Simulation summary

Formula; Symmetry; experiment; Functional; Result
tetragonal CuCr2O4; I4_1/amd; standard entropy 31 cal/(mol K) (298 K); HSE06, harmonic; "S_vib (298 K, HSE06) 110.6 J/(mol K); upper edge divided by lower edge of the lowest-frequency gap in the HSE06 phonon spectrum (set to 1 without a gap) 1; maximum HSE06 phonon frequency at Γ (no NAC) 683 cm⁻¹; minimum phonon frequency ω_min from the HSE06 hybrid functional (negative if imaginary, otherwise 0) 0 cm⁻¹; wavenumber of the lowest-lying q = 0 optical phonon at the HSE06 level (negative for an unstable mode) 65 cm⁻¹; mean phonon wavenumber at the HSE06 level 400 cm⁻¹"
RbGdW2O8; C2/c; -; harmonic phonons in HSE06 (as a correction to r2SCAN's, with PBEsol+U's Born charges); "S_vib (298 K, HSE06) 265 J/(mol K); C_V (298 K, harmonic, HSE06) 227 J/(mol K); upper edge divided by lower edge of the lowest-frequency gap in the HSE06 phonon spectrum (set to 1 without a gap) 1.06; maximum HSE06 phonon frequency at Γ (no NAC) 965 cm⁻¹; minimum phonon frequency ω_min from the HSE06 hybrid functional (negative if imaginary, otherwise 0) 0 cm⁻¹; wavenumber of the lowest-lying q = 0 optical phonon at the HSE06 level (negative for an unstable mode) 67 cm⁻¹"
BaLa2O4; Pnma; -; harmonic phonons in HSE06 (as a correction to r2SCAN's); "S_vib (298 K, HSE06) 204.4 J/(mol K); C_V (298 K, harmonic, HSE06) 155.4 J/(mol K); upper edge divided by lower edge of the lowest-frequency gap in the HSE06 phonon spectrum (set to 1 without a gap) 1.13; maximum HSE06 phonon frequency at Γ (no NAC) 547 cm⁻¹; minimum phonon frequency ω_min from the HSE06 hybrid functional (negative if imaginary, otherwise 0) 0 cm⁻¹; wavenumber of the lowest-lying q = 0 optical phonon at the HSE06 level (negative for an unstable mode) 38 cm⁻¹"
NiWO4; P2/c; standard entropy 118 J/(mol K) (monoclinic, 298 K), heat capacity 121.6 J/(mol K) (298 K), highest zone-centre phonon 892 cm⁻¹ (monoclinic wolframite, single crystal, 300 K, polarized Raman scattering); harmonic phonons in HSE06 (as a correction to r2SCAN's, with PBEsol+U's Born charges); "S_vib (298 K, HSE06) 106.8 J/(mol K); C_V (298 K, harmonic, HSE06) 109.2 J/(mol K); upper edge divided by lower edge of the lowest-frequency gap in the HSE06 phonon spectrum (set to 1 without a gap) 1; maximum HSE06 phonon frequency at Γ (no NAC) 915 cm⁻¹; minimum phonon frequency ω_min from the HSE06 hybrid functional (negative if imaginary, otherwise 0) 0 cm⁻¹; wavenumber of the lowest-lying q = 0 optical phonon at the HSE06 level (negative for an unstable mode) 96 cm⁻¹"
wurtz-stannite Li2CdGeS4; -; -; harmonic phonons in HSE06 (as a correction to r2SCAN's); "S_vib (298 K, HSE06) 218.4 J/(mol K); C_V (298 K, harmonic, HSE06) 174.4 J/(mol K); upper edge divided by lower edge of the lowest-frequency gap in the HSE06 phonon spectrum (set to 1 without a gap) 1.04; maximum HSE06 phonon frequency at Γ (no NAC) 418 cm⁻¹; minimum phonon frequency ω_min from the HSE06 hybrid functional (negative if imaginary, otherwise 0) 0 cm⁻¹; wavenumber of the lowest-lying q = 0 optical phonon at the HSE06 level (negative for an unstable mode) 51 cm⁻¹"
calcite-type AlBO3; -; -; harmonic phonons in HSE06 (as a correction to r2SCAN's); "S_vib (298 K, HSE06) 45.5 J/(mol K); C_V (298 K, harmonic, HSE06) 69.0 J/(mol K); upper edge divided by lower edge of the lowest-frequency gap in the HSE06 phonon spectrum (set to 1 without a gap) 1.03; maximum HSE06 phonon frequency at Γ (no NAC) 1286 cm⁻¹; minimum phonon frequency ω_min from the HSE06 hybrid functional (negative if imaginary, otherwise 0) 0 cm⁻¹; wavenumber of the lowest-lying q = 0 optical phonon at the HSE06 level (negative for an unstable mode) 319 cm⁻¹"
Lu2Mo4O15; P2_1/c; -; harmonic phonons in HSE06 (as a correction to r2SCAN's); "S_vib (298 K, HSE06) 466 J/(mol K); C_V (298 K, harmonic, HSE06) 386 J/(mol K); upper edge divided by lower edge of the lowest-frequency gap in the HSE06 phonon spectrum (set to 1 without a gap) 1.75; maximum HSE06 phonon frequency at Γ (no NAC) 1015 cm⁻¹; minimum phonon frequency ω_min from the HSE06 hybrid functional (negative if imaginary, otherwise 0) 0 cm⁻¹; wavenumber of the lowest-lying q = 0 optical phonon at the HSE06 level (negative for an unstable mode) 58 cm⁻¹"
Ca2HgZnS4; I-42m; -; harmonic phonons in HSE06 (as a correction to r2SCAN's); "S_vib (298 K, HSE06) 276.8 J/(mol K); C_V (298 K, harmonic, HSE06) 184.0 J/(mol K); upper edge divided by lower edge of the lowest-frequency gap in the HSE06 phonon spectrum (set to 1 without a gap) 1.04; maximum HSE06 phonon frequency at Γ (no NAC) 294 cm⁻¹; minimum phonon frequency ω_min from the HSE06 hybrid functional (negative if imaginary, otherwise 0) 0 cm⁻¹; wavenumber of the lowest-lying q = 0 optical phonon at the HSE06 level (negative for an unstable mode) 45 cm⁻¹"
SrRh2O4; P2/c; -; harmonic phonons in HSE06 (as a correction to r2SCAN's); "S_vib (298 K, HSE06) 126.7 J/(mol K); C_V (298 K, harmonic, HSE06) 130.2 J/(mol K); upper edge divided by lower edge of the lowest-frequency gap in the HSE06 phonon spectrum (set to 1 without a gap) 1.15; maximum HSE06 phonon frequency at Γ (no NAC) 641 cm⁻¹; minimum phonon frequency ω_min from the HSE06 hybrid functional (negative if imaginary, otherwise 0) 0 cm⁻¹; wavenumber of the lowest-lying q = 0 optical phonon at the HSE06 level (negative for an unstable mode) 95 cm⁻¹"
beta-MgMoO4; -; standard entropy 118.8 J/(mol K) (298 K), heat capacity 111.17 J/(mol K) (298 K); harmonic phonons in HSE06 (as a correction to r2SCAN's); "S_vib (298 K, HSE06) 116.4 J/(mol K); C_V (298 K, harmonic, HSE06) 109.2 J/(mol K); upper edge divided by lower edge of the lowest-frequency gap in the HSE06 phonon spectrum (set to 1 without a gap) 1.51; maximum HSE06 phonon frequency at Γ (no NAC) 1018 cm⁻¹; minimum phonon frequency ω_min from the HSE06 hybrid functional (negative if imaginary, otherwise 0) 0 cm⁻¹; wavenumber of the lowest-lying q = 0 optical phonon at the HSE06 level (negative for an unstable mode) 51 cm⁻¹"
mullite-type Al5O6(BO3); -; -; harmonic phonons in HSE06 (as a correction to r2SCAN's); "S_vib (298 K, HSE06) 174 J/(mol K); C_V (298 K, harmonic, HSE06) 226 J/(mol K); upper edge divided by lower edge of the lowest-frequency gap in the HSE06 phonon spectrum (set to 1 without a gap) 1.08; maximum HSE06 phonon frequency at Γ (no NAC) 1426 cm⁻¹; minimum phonon frequency ω_min from the HSE06 hybrid functional (negative if imaginary, otherwise 0) 0 cm⁻¹; wavenumber of the lowest-lying q = 0 optical phonon at the HSE06 level (negative for an unstable mode) 125 cm⁻¹"
Ti2Si2O7; C2/m; -; harmonic phonons in HSE06 (with PBEsol+U's Born charges); "S_vib (298 K, HSE06) 160 J/(mol K); C_V (298 K, harmonic, HSE06) 180 J/(mol K); upper edge divided by lower edge of the lowest-frequency gap in the HSE06 phonon spectrum (set to 1 without a gap) 1.16; maximum HSE06 phonon frequency at Γ (no NAC) 1184 cm⁻¹; minimum phonon frequency ω_min from the HSE06 hybrid functional (negative if imaginary, otherwise 0) 0 cm⁻¹; wavenumber of the lowest-lying q = 0 optical phonon at the HSE06 level (negative for an unstable mode) 134 cm⁻¹"
Lu2MoO6; C2/c; -; harmonic phonons in HSE06 (as a correction to r2SCAN's); "S_vib (298 K, HSE06) 189.9 J/(mol K); C_V (298 K, harmonic, HSE06) 171.0 J/(mol K); upper edge divided by lower edge of the lowest-frequency gap in the HSE06 phonon spectrum (set to 1 without a gap) 1.11; maximum HSE06 phonon frequency at Γ (no NAC) 908 cm⁻¹; minimum phonon frequency ω_min from the HSE06 hybrid functional (negative if imaginary, otherwise 0) 0 cm⁻¹; wavenumber of the lowest-lying q = 0 optical phonon at the HSE06 level (negative for an unstable mode) 68 cm⁻¹"
MgPt3O6; R3; -; harmonic phonons in HSE06 (as a correction to r2SCAN's, with PBEsol+U's Born charges); "S_vib (298 K, HSE06) 185 J/(mol K); C_V (298 K, harmonic, HSE06) 185 J/(mol K); upper edge divided by lower edge of the lowest-frequency gap in the HSE06 phonon spectrum (set to 1 without a gap) 1.03; maximum HSE06 phonon frequency at Γ (no NAC) 657 cm⁻¹; minimum phonon frequency ω_min from the HSE06 hybrid functional (negative if imaginary, otherwise 0) 0 cm⁻¹; wavenumber of the lowest-lying q = 0 optical phonon at the HSE06 level (negative for an unstable mode) 131 cm⁻¹"
Ba4MnTiO8; Cmmm; -; harmonic phonons in HSE06 (as a correction to r2SCAN's, with PBEsol+U's Born charges); "S_vib (298 K, HSE06) 336 J/(mol K); C_V (298 K, harmonic, HSE06) 291 J/(mol K); upper edge divided by lower edge of the lowest-frequency gap in the HSE06 phonon spectrum (set to 1 without a gap) 1.03; maximum HSE06 phonon frequency at Γ (no NAC) 714 cm⁻¹; minimum phonon frequency ω_min from the HSE06 hybrid functional (negative if imaginary, otherwise 0) 0 cm⁻¹; wavenumber of the lowest-lying q = 0 optical phonon at the HSE06 level (negative for an unstable mode) 32 cm⁻¹"
alpha-CuGaO2; -; standard entropy 83.3 J/(mol K) (298 K), highest zone-centre phonon 729 cm⁻¹ (rhombohedral delafossite, Raman spectroscopy); harmonic phonons in HSE06 (as a correction to r2SCAN's); "S_vib (298 K, HSE06) 81.2 J/(mol K); C_V (298 K, harmonic, HSE06) 76.8 J/(mol K); upper edge divided by lower edge of the lowest-frequency gap in the HSE06 phonon spectrum (set to 1 without a gap) 1.12; maximum HSE06 phonon frequency at Γ (no NAC) 729 cm⁻¹; minimum phonon frequency ω_min from the HSE06 hybrid functional (negative if imaginary, otherwise 0) 0 cm⁻¹; wavenumber of the lowest-lying q = 0 optical phonon at the HSE06 level (negative for an unstable mode) 130 cm⁻¹"
CaFe2O4-type SrY2O4; -; -; harmonic phonons in HSE06 (as a correction to r2SCAN's); "S_vib (298 K, HSE06) 158.9 J/(mol K); C_V (298 K, harmonic, HSE06) 145.6 J/(mol K); upper edge divided by lower edge of the lowest-frequency gap in the HSE06 phonon spectrum (set to 1 without a gap) 1.09; maximum HSE06 phonon frequency at Γ (no NAC) 623 cm⁻¹; minimum phonon frequency ω_min from the HSE06 hybrid functional (negative if imaginary, otherwise 0) 0 cm⁻¹; wavenumber of the lowest-lying q = 0 optical phonon at the HSE06 level (negative for an unstable mode) 68 cm⁻¹"
alpha-Al2O3; R-3c; standard entropy 12.186 cal/(mol K) (corundum (α), 298 K), heat capacity 78 J/(mol K) (corundum, 293 K), highest zone-centre phonon 751 cm⁻¹ (corundum, ceramic, Raman backscattering); harmonic phonons in HSE06 (as a correction to r2SCAN's); "S_vib (298 K, HSE06) 51.0 J/(mol K); C_V (298 K, harmonic, HSE06) 78.5 J/(mol K); upper edge divided by lower edge of the lowest-frequency gap in the HSE06 phonon spectrum (set to 1 without a gap) 1; maximum HSE06 phonon frequency at Γ (no NAC) 761 cm⁻¹; minimum phonon frequency ω_min from the HSE06 hybrid functional (negative if imaginary, otherwise 0) 0 cm⁻¹; wavenumber of the lowest-lying q = 0 optical phonon at the HSE06 level (negative for an unstable mode) 306 cm⁻¹"
Zr3SiO8; I-42m; -; harmonic phonons in HSE06 (as a correction to r2SCAN's); "S_vib (298 K, HSE06) 190 J/(mol K); C_V (298 K, harmonic, HSE06) 210 J/(mol K); upper edge divided by lower edge of the lowest-frequency gap in the HSE06 phonon spectrum (set to 1 without a gap) 1.02; maximum HSE06 phonon frequency at Γ (no NAC) 854 cm⁻¹; minimum phonon frequency ω_min from the HSE06 hybrid functional (negative if imaginary, otherwise 0) 0 cm⁻¹; wavenumber of the lowest-lying q = 0 optical phonon at the HSE06 level (negative for an unstable mode) 128 cm⁻¹"
Ca6PbO8; Fm-3m; -; harmonic phonons in HSE06 (as a correction to r2SCAN's); "S_vib (298 K, HSE06) 315 J/(mol K); C_V (298 K, harmonic, HSE06) 312 J/(mol K); upper edge divided by lower edge of the lowest-frequency gap in the HSE06 phonon spectrum (set to 1 without a gap) 1.01; maximum HSE06 phonon frequency at Γ (no NAC) 520 cm⁻¹; minimum phonon frequency ω_min from the HSE06 hybrid functional (negative if imaginary, otherwise 0) 0 cm⁻¹; wavenumber of the lowest-lying q = 0 optical phonon at the HSE06 level (negative for an unstable mode) 123 cm⁻¹"
Li2S2; P4_2/mnm; -; harmonic phonons in HSE06 (as a correction to r2SCAN's); "S_vib (298 K, HSE06) 94.8 J/(mol K); C_V (298 K, harmonic, HSE06) 84.4 J/(mol K); upper edge divided by lower edge of the lowest-frequency gap in the HSE06 phonon spectrum (set to 1 without a gap) 1.26; maximum HSE06 phonon frequency at Γ (no NAC) 522 cm⁻¹; minimum phonon frequency ω_min from the HSE06 hybrid functional (negative if imaginary, otherwise 0) 0 cm⁻¹; wavenumber of the lowest-lying q = 0 optical phonon at the HSE06 level (negative for an unstable mode) 132 cm⁻¹"
SrLa2O4; Fd-3m; -; harmonic phonons in HSE06 (as a correction to r2SCAN's); "S_vib (298 K, HSE06) 187.6 J/(mol K); C_V (298 K, harmonic, HSE06) 152.6 J/(mol K); upper edge divided by lower edge of the lowest-frequency gap in the HSE06 phonon spectrum (set to 1 without a gap) 1.16; maximum HSE06 phonon frequency at Γ (no NAC) 493 cm⁻¹; minimum phonon frequency ω_min from the HSE06 hybrid functional (negative if imaginary, otherwise 0) 0 cm⁻¹; wavenumber of the lowest-lying q = 0 optical phonon at the HSE06 level (negative for an unstable mode) 62 cm⁻¹"
wurtzite-derived orthorhombic ZnSnN2; Pna2_1; -; harmonic phonons in HSE06 (as a correction to r2SCAN's); "S_vib (298 K, HSE06) 80.0 J/(mol K); C_V (298 K, harmonic, HSE06) 74.8 J/(mol K); upper edge divided by lower edge of the lowest-frequency gap in the HSE06 phonon spectrum (set to 1 without a gap) 1.63; maximum HSE06 phonon frequency at Γ (no NAC) 691 cm⁻¹; minimum phonon frequency ω_min from the HSE06 hybrid functional (negative if imaginary, otherwise 0) 0 cm⁻¹; wavenumber of the lowest-lying q = 0 optical phonon at the HSE06 level (negative for an unstable mode) 105 cm⁻¹"
MgZn4O5; P3m1; -; harmonic phonons in HSE06 (as a correction to r2SCAN's); "S_vib (298 K, HSE06) 202 J/(mol K); C_V (298 K, harmonic, HSE06) 195 J/(mol K); upper edge divided by lower edge of the lowest-frequency gap in the HSE06 phonon spectrum (set to 1 without a gap) 1; maximum HSE06 phonon frequency at Γ (no NAC) 654 cm⁻¹; minimum phonon frequency ω_min from the HSE06 hybrid functional (negative if imaginary, otherwise 0) 0 cm⁻¹; wavenumber of the lowest-lying q = 0 optical phonon at the HSE06 level (negative for an unstable mode) 37 cm⁻¹"
SrNi4O8; R-3m; -; harmonic phonons in HSE06 (with PBEsol+U's Born charges); "S_vib (298 K, HSE06) 192 J/(mol K); C_V (298 K, harmonic, HSE06) 224 J/(mol K); upper edge divided by lower edge of the lowest-frequency gap in the HSE06 phonon spectrum (set to 1 without a gap) 1; maximum HSE06 phonon frequency at Γ (no NAC) 678 cm⁻¹; minimum phonon frequency ω_min from the HSE06 hybrid functional (negative if imaginary, otherwise 0) 0 cm⁻¹; wavenumber of the lowest-lying q = 0 optical phonon at the HSE06 level (negative for an unstable mode) 94 cm⁻¹"
GaVO4; Cmcm; -; harmonic phonons in HSE06 (as a correction to r2SCAN's); "S_vib (298 K, HSE06) 99.6 J/(mol K); C_V (298 K, harmonic, HSE06) 106.8 J/(mol K); upper edge divided by lower edge of the lowest-frequency gap in the HSE06 phonon spectrum (set to 1 without a gap) 1.16; maximum HSE06 phonon frequency at Γ (no NAC) 1000 cm⁻¹; minimum phonon frequency ω_min from the HSE06 hybrid functional (negative if imaginary, otherwise 0) 0 cm⁻¹; wavenumber of the lowest-lying q = 0 optical phonon at the HSE06 level (negative for an unstable mode) 157 cm⁻¹"
Ni2V4O9; Cc; -; harmonic phonons in HSE06 (with PBEsol+U's Born charges); "S_vib (298 K, HSE06) 240 J/(mol K); C_V (298 K, harmonic, HSE06) 279 J/(mol K); upper edge divided by lower edge of the lowest-frequency gap in the HSE06 phonon spectrum (set to 1 without a gap) 1.07; maximum HSE06 phonon frequency at Γ (no NAC) 831 cm⁻¹; minimum phonon frequency ω_min from the HSE06 hybrid functional (negative if imaginary, otherwise 0) 0 cm⁻¹; wavenumber of the lowest-lying q = 0 optical phonon at the HSE06 level (negative for an unstable mode) 105 cm⁻¹"
zircon-type ScVO4; I4_1/amd; highest zone-centre phonon 914.2 cm⁻¹ (powder, Raman); harmonic phonons in HSE06 (as a correction to r2SCAN's); "S_vib (298 K, HSE06) 109.8 J/(mol K); C_V (298 K, harmonic, HSE06) 108.6 J/(mol K); upper edge divided by lower edge of the lowest-frequency gap in the HSE06 phonon spectrum (set to 1 without a gap) 1.49; maximum HSE06 phonon frequency at Γ (no NAC) 963 cm⁻¹; minimum phonon frequency ω_min from the HSE06 hybrid functional (negative if imaginary, otherwise 0) 0 cm⁻¹; wavenumber of the lowest-lying q = 0 optical phonon at the HSE06 level (negative for an unstable mode) 117 cm⁻¹"
ZnTiN2; Pna2_1; -; harmonic phonons in HSE06 (as a correction to r2SCAN's); "S_vib (298 K, HSE06) 70.8 J/(mol K); C_V (298 K, harmonic, HSE06) 72.8 J/(mol K); upper edge divided by lower edge of the lowest-frequency gap in the HSE06 phonon spectrum (set to 1 without a gap) 1.14; maximum HSE06 phonon frequency at Γ (no NAC) 797 cm⁻¹; minimum phonon frequency ω_min from the HSE06 hybrid functional (negative if imaginary, otherwise 0) 0 cm⁻¹; wavenumber of the lowest-lying q = 0 optical phonon at the HSE06 level (negative for an unstable mode) 127 cm⁻¹"
ZnO; -; standard entropy 43.64 J/(mol K) (zincite, 298 K), heat capacity 40.2 J/(mol K) (hexagonal, single crystal), highest zone-centre phonon 551.7 cm⁻¹ (single crystal, 10 K, inelastic neutron scattering); harmonic phonons in HSE06 (as a correction to r2SCAN's); "S_vib (298 K, HSE06) 43.0 J/(mol K); C_V (298 K, harmonic, HSE06) 39.8 J/(mol K); upper edge divided by lower edge of the lowest-frequency gap in the HSE06 phonon spectrum (set to 1 without a gap) 1.37; maximum HSE06 phonon frequency at Γ (no NAC) 550 cm⁻¹; minimum phonon frequency ω_min from the HSE06 hybrid functional (negative if imaginary, otherwise 0) 0 cm⁻¹; wavenumber of the lowest-lying q = 0 optical phonon at the HSE06 level (negative for an unstable mode) 99 cm⁻¹"
BeSnAsP; Cc; -; harmonic phonons in HSE06 (as a correction to r2SCAN's); "S_vib (298 K, HSE06) 100.8 J/(mol K); C_V (298 K, harmonic, HSE06) 83.6 J/(mol K); upper edge divided by lower edge of the lowest-frequency gap in the HSE06 phonon spectrum (set to 1 without a gap) 1.11; maximum HSE06 phonon frequency at Γ (no NAC) 574 cm⁻¹; minimum phonon frequency ω_min from the HSE06 hybrid functional (negative if imaginary, otherwise 0) 0 cm⁻¹; wavenumber of the lowest-lying q = 0 optical phonon at the HSE06 level (negative for an unstable mode) 94 cm⁻¹"
PbTi2O6; C2/m; -; harmonic phonons in HSE06 (as a correction to r2SCAN's); "S_vib (298 K, HSE06) 168.3 J/(mol K); C_V (298 K, harmonic, HSE06) 169.2 J/(mol K); upper edge divided by lower edge of the lowest-frequency gap in the HSE06 phonon spectrum (set to 1 without a gap) 1; maximum HSE06 phonon frequency at Γ (no NAC) 751 cm⁻¹; minimum phonon frequency ω_min from the HSE06 hybrid functional (negative if imaginary, otherwise 0) 0 cm⁻¹; wavenumber of the lowest-lying q = 0 optical phonon at the HSE06 level (negative for an unstable mode) 102 cm⁻¹"